crystal, symmetry, system, method, remark, result, expt.
V3C, I-4, -, r2SCAN, -, mass density 6.42 g/cm³; formation energy with respect to competing phases 101 meV per atom; energy of cohesion 5.73 eV/atom; density of states at the Fermi level 0.70 per eV per atom, -
MnH2, I4/mmm, transition: Curie, "PBE disordered spins, mean field", -, mean-field Curie temperature from disordered local moments 1265 K, -
SnGa3Ca3Ge2H3, R3, -, PBEsol, -, calculated band gap Eg 0.35 eV, -
Sc3Zr, P63/mmc, -, PBE, -, mass density 3.89 g/cm³; formation energy with respect to competing phases 21 meV per atom; energy of cohesion 4.63 eV/atom; density of states at the Fermi level 2.03 per eV per atom, -
Pt2CoCr, P4/mmm, -, PBE, -, mass density 15.04 g/cm³; formation energy with respect to competing phases 33 meV per atom; energy of cohesion 5.25 eV/atom; density of states at the Fermi level 1.05 per eV per atom, -
Zn4MnS5, P3m1, P3m1 order with 10% unlike pairs, PBE, -, calculated band gap Eg 0.18 eV, -
In2Os2Hf3Mg3, P4/mmm, -, r2SCAN, -, magnetic moment per atom 0.00 μ_B/atom, -
ReFeO5, C2/c, -, r2SCAN+U, -, mass density 4.85 g/cm³, -
AcSiO2N, P21, -, HSE06, -, calculated Eg (direct) 4.68 eV, -
B2NP, Cm, -0.75% uniaxial strain along [010], r2SCAN+D3(BJ), -, cell volume per atom 9.5 Å^3/atom, -
macedonite (TiPbO3), -, at 10 GPa, PBEsol, without LO-TO splitting, highest-frequency Γ mode without LO–TO splitting 599 cm-1, "TiPbO3 (tetragonal, P4mm) at ambient pressure: highest zone-centre phonon 794 cm⁻¹ (single crystal, A1(LO3) mode, Raman)"
CoF3, C2221, -, r2SCANh, -, calculated band gap Eg 3.04 eV, -
SnCaP2, I-42d, -, r2SCAN, -, formation energy from the elements -0.60 eV/atom, -
Zn3Na, Pm-3m, -, WC, doubtful, density of states N(E) averaged over approximately EF ± 0.2 eV 0.320 states/eV per atom; mean Fermi velocity ⟨vF⟩ 11.66 10⁵ m/s, -
cubic LiI, -, -1.5% biaxial strain in the (001) plane, PBEsol, -, cell volume per atom 25.2 Å^3/atom, unstrained LiI (Fm-3m): volume 27.00 Å³/atom (diffraction)
PdNaPCl6, P1, -, "G0W0 from r2SCAN, before the exciton", -, "calculated Eg (G0W0, no excitonic correction) 4.27 eV", -